Calculated properties

At the r2SCAN level, EuGaTeO₆ (space group P3̄1c, trigonal) shows a shortest Te–O bond length of 1.93 Å, a shortest Ga–O bond length of 1.98 Å and a shortest Eu–O bond length of 2.36 Å. When NaAlF4 (Cmcm) is measured, the volume is 11.84 Å³/atom (diffraction). At the r²SCAN+rVV10 level, sodium tetrafluoroaluminate (NaAlF₄) (space group Cmcm, orthorhombic) shows a volume per atom of 12 A^3/atom.